Computed values

[r2SCAN] NiMn2S4 (Imma): V/N = 18 Å3/atom
[r2SCAN] Ga2Al2NSb3 (C2): V/N = 23 Å3/atom
[r2SCAN] Pr2MgFeO6 (C2/m): V/N = 12 Å3/atom
[WC] W2N (R-3m), at 8 GPa: V/N = 12 Å3/atom
[r2SCAN] Ag3BiSe4 (P-43m): V/N = 28 Å3/atom
[LDA] cooperite (PtS), under biaxial strain of +0.75% in the (001) plane: V/N = 18 Å3/atom [experiment: unstrained PtS (P42/mmc): volume 18.36 Å³/atom (diffraction)]
[r2SCAN] La2IrO6 (P21/c): V/N = 15 Å3/atom
[r2SCAN] Sc2ZrGaO (P4/mmm): V/N = 17 Å3/atom